Task: estimate the GGA-PBEsol result for Ga2S2Se [I41md].
Answer: linear CTE α_avg (300 K) 7.565 ppm/K, Grüneisen γ(300 K) 0.417, heat capacity at constant pressure (300 K) 113.50 J/(mol K) and entropy at 298.15 K 163.65 J/(mol K)

Task: estimate the PET-OMAD-S (machine-learned potential) result for cubic C₃PZr₄ [No. 221].
Answer: linear CTE α_avg (300 K) 5.218 ppm/K, Grüneisen γ(300 K) 1.365, heat capacity at constant pressure (300 K) 162.08 J/(mol K) and entropy at 298.15 K 163.36 J/(mol K)

Q: What does PET-OMAD-S (machine-learned potential) give for monoclinic Ga₂O₃?
A: The linear CTE α_avg (300 K) is 5.904 ppm/K, the Grüneisen γ(300 K) is 0.989, the heat capacity at constant pressure (300 K) is 94.00 J/(mol K) and the entropy at 298.15 K is 91.00 J/(mol K).
Measurements on it find a linear thermal expansion coefficient of 7 10⁻⁶/K, a heat capacity of 92.11 J/(mol K) (monoclinic, 298 K) and a standard entropy of 85 J/(mol K) (298.15 K, evaluated compilation).

Task: estimate the PET-OMAD-S (machine-learned potential) result for cubic F₂Sr [No. 225] (started as Pnma).
Answer: linear CTE α_avg (300 K) 18.89 ppm/K, Grüneisen γ(300 K) 1.761 and heat capacity at constant pressure (300 K) 70.20 J/(mol K)
When it is measured, the linear thermal expansion coefficient is 18 10⁻⁶/K (fluorite, 300 K), the Grüneisen parameter is 1.62 (298 K, from thermal expansion, thermal and elastic data) and the heat capacity is 69.9 J/(mol K) (295 K).

Q: What does r²SCAN give for cubic HfS₂ [No. 227]?
A: The linear CTE α_avg (300 K) is 8.894 ppm/K, the Grüneisen γ(300 K) is 0.809, the heat capacity at constant pressure (300 K) is 68.13 J/(mol K) and the entropy at 298.15 K is 88.92 J/(mol K).

Q: What does GGA-PBEsol give for PtSi2 [Fm-3m]?
A: The linear CTE α_avg (300 K) is 8.240 ppm/K, the Grüneisen γ(300 K) is 1.777, the heat capacity at constant pressure (300 K) is 67.83 J/(mol K) and the entropy at 298.15 K is 80.58 J/(mol K).

Task: estimate the PET-OMAD-S (machine-learned potential) result for tetragonal HfInN₂ [No. 123].
Answer: linear CTE α_avg (300 K) 9.156 ppm/K, Grüneisen γ(300 K) 1.976, heat capacity at constant pressure (300 K) 85.24 J/(mol K) and entropy at 298.15 K 98.28 J/(mol K)

Task: estimate the PET-OMAD-S (machine-learned potential) result for diamond-cubic Ge [Fd-3m].
Answer: linear CTE α_avg (300 K) 5.968 ppm/K, Grüneisen γ(300 K) 0.671, heat capacity at constant pressure (300 K) 23.27 J/(mol K) and entropy at 298.15 K 32.93 J/(mol K)
In the lab, it shows a linear thermal expansion coefficient of 5.9 10⁻⁶/K (cubic, 298 K), a Grüneisen parameter of 0.7 (single crystal, from expansion and compressibility), a heat capacity of 22.5 J/(mol K) (diamond, 273 to 373 K) and a standard entropy of 31.1 J/(mol K) (cubic, 298 K).

Task: estimate the PET-OMAD-S (machine-learned potential) result for LiTl [Pm-3m].
Answer: linear CTE α_avg (300 K) 36.84 ppm/K, Grüneisen γ(300 K) 1.807, heat capacity at constant pressure (300 K) 49.40 J/(mol K) and entropy at 298.15 K 82.92 J/(mol K)

Q: What does DFT-LDA give for cubic CaSe₄Sn₃ [No. 221]?
A: The linear CTE α_avg (300 K) is 18.54 ppm/K, the Grüneisen γ(300 K) is 2.152, the heat capacity at constant pressure (300 K) is 201.60 J/(mol K) and the entropy at 298.15 K is 348.88 J/(mol K).

Q: What does PET-OMAD-S (machine-learned potential) give for A15 GeMo₃?
A: The linear CTE α_avg (300 K) is 6.370 ppm/K, the Grüneisen γ(300 K) is 1.719, the heat capacity at constant pressure (300 K) is 93.20 J/(mol K) and the entropy at 298.15 K is 112.84 J/(mol K).

Q: What does DFT-LDA give for rock-salt FNa [No. 225]?
A: The linear CTE α_avg (300 K) is 26.08 ppm/K, the Grüneisen γ(300 K) is 1.523, the heat capacity at constant pressure (300 K) is 45.88 J/(mol K) and the entropy at 298.15 K is 47.32 J/(mol K).
Measurements on FNa (Fm-3m) find a linear thermal expansion coefficient of 36 10⁻⁶/K (293 K), a Grüneisen parameter of 1.51 (298 K), a heat capacity of 47.19 J/(mol K) (cubic, single crystal) and a standard entropy of 51.2 J/(mol K) (cubic, 298 K).

Q: What does PET-OMAD-S (machine-learned potential) give for MgAs2 [I4122]?
A: The linear CTE α_avg (300 K) is 10.08 ppm/K, the Grüneisen γ(300 K) is 0.678, the heat capacity at constant pressure (300 K) is 70.38 J/(mol K) and the entropy at 298.15 K is 104.49 J/(mol K).

Q: What does GGA-PBEsol give for 1T-NiTe2 [P-3m1]?
A: The linear CTE α_avg (300 K) is 13.15 ppm/K, the Grüneisen γ(300 K) is 1.321, the heat capacity at constant pressure (300 K) is 74.10 J/(mol K) and the entropy at 298.15 K is 117.39 J/(mol K).
When it is measured, the heat capacity is 75.9 J/(mol K) (298.15 K) and the standard entropy is 120.3 J/(mol K) (CdI2 type, 298.15 K, relative to 0 K, zero-point entropy excluded, calorimetry).

Q: What does GGA-PBEsol give for FLi?
A: The linear CTE α_avg (300 K) is 30.77 ppm/K, the Grüneisen γ(300 K) is 1.651, the heat capacity at constant pressure (300 K) is 42.12 J/(mol K) and the entropy at 298.15 K is 34.54 J/(mol K).
Measurements on it find a linear thermal expansion coefficient of 35.5 10⁻⁶/K (NaCl structure, 300 K, X-ray diffraction), a Grüneisen parameter of 1.66, a heat capacity of 41.6 J/(mol K) (298 K) and a standard entropy of 35.9 J/(mol K) (cubic, 298 K).

Task: estimate the GGA-PBEsol result for monoclinic CaCd₂Sb₂ [No. 12].
Answer: linear CTE α_avg (300 K) 14.49 ppm/K, Grüneisen γ(300 K) 1.347, heat capacity at constant pressure (300 K) 123.80 J/(mol K) and entropy at 298.15 K 228.85 J/(mol K)

Q: What does GGA-PBEsol give for Y3TiB8 [P6/mmm]?
A: The linear CTE α_avg (300 K) is 6.197 ppm/K, the Grüneisen γ(300 K) is 1.294, the heat capacity at constant pressure (300 K) is 210.5 J/(mol K) and the entropy at 298.15 K is 168.6 J/(mol K).

Task: estimate the GGA-PBEsol result for cubic Pt₄SiSn₃Ti₄ [No. 215].
Answer: linear CTE α_avg (300 K) 7.095 ppm/K, Grüneisen γ(300 K) 1.638, heat capacity at constant pressure (300 K) 280.8 J/(mol K), entropy at 298.15 K 376.2 J/(mol K) and birefringence (n_e − n_o) 0.000

Task: estimate the r²SCAN result for HfTiO4 [I41/amd].
Answer: linear CTE α_avg (300 K) 3.706 ppm/K, Grüneisen γ(300 K) 0.928, heat capacity at constant pressure (300 K) 112.26 J/(mol K) and entropy at 298.15 K 120.06 J/(mol K)

Task: estimate the PET-OMAD-S (machine-learned potential) result for cubic antiperovskite OSnSr₃.
Answer: linear CTE α_avg (300 K) 18.14 ppm/K, Grüneisen γ(300 K) 1.697, heat capacity at constant pressure (300 K) 122.15 J/(mol K) and entropy at 298.15 K 197.80 J/(mol K)

Q: What does GGA-PBEsol give for RuPt [P4/mmm]?
A: The linear CTE α_avg (300 K) is 7.686 ppm/K, the Grüneisen γ(300 K) is 2.544, the heat capacity at constant pressure (300 K) is 50.26 J/(mol K) and the entropy at 298.15 K is 69.12 J/(mol K).

Task: estimate the PET-OMAD-S (machine-learned potential) result for Ru4Hf3Si [Im-3m].
Answer: linear CTE α_avg (300 K) 7.498 ppm/K, Grüneisen γ(300 K) 1.913, heat capacity at constant pressure (300 K) 189.36 J/(mol K) and entropy at 298.15 K 246.88 J/(mol K)

Q: What does GGA-PBEsol give for wurtzite BeS?
A: The linear CTE α_avg (300 K) is 5.575 ppm/K, the Grüneisen γ(300 K) is 0.767, the heat capacity at constant pressure (300 K) is 36.20 J/(mol K) and the entropy at 298.15 K is 30.52 J/(mol K).
In the lab, BeS (F-43m) shows a heat capacity of 34 J/(mol K) (298 K) and a standard entropy of 34 J/(mol K) (298 K).

Task: estimate the GGA-PBEsol result for tetragonal ordered In₀.₅Ga₀.₅N [No. 115].
Answer: linear CTE α_avg (300 K) 4.108 ppm/K, Grüneisen γ(300 K) 0.830, heat capacity at constant pressure (300 K) 37.74 J/(mol K) and entropy at 298.15 K 39.48 J/(mol K)